Computed values

compound  symmetry  system  functional  volume [Å³ per atom]  expt.
SrNdCrO4  I4mm  -  DFT-HSE06  12.9  -
Cd4As5P3  P2  -  AM05  23.5  -
BaC2 (barium carbide)  C2/m  -  DFT-HSE06  23.3  -
TaNbZn4  F-43m  -  DFT-r2SCAN  14.6  -
WGe2 (tungsten digermanide)  I4/mmm  -  DFT-r2SCAN  15.1  -
Y2ScZrAs4  P2/m  -  DFT-r2SCAN  22.4  -
Y(OH)3 (yttrium hydroxide)  R-3  -  DFT-r2SCAN  10.3  Y(OH)3 (P63/m): volume 8.59 Å³/atom (diffraction)
C3Se8  P-1  -  r2SCAN+D3(BJ)  23.7  -
MgTiN2  R-3m  under 4.5 GPa pressure  DFT-HSE06  9.5  -
GdPtAl4Ge2  R-3m  -  DFT-PBEsol  19.3  -
YNi2P2  I4/mmm  -  DFT-r2SCAN  13.9  -
CaSiN2 (calcium silicon nitride)  P4/nmm  -  MACE-MPA-0 (machine-learned potential)  11.8  CaSiN2 (Pbca): volume 12.11 Å³/atom (150 K, diffraction)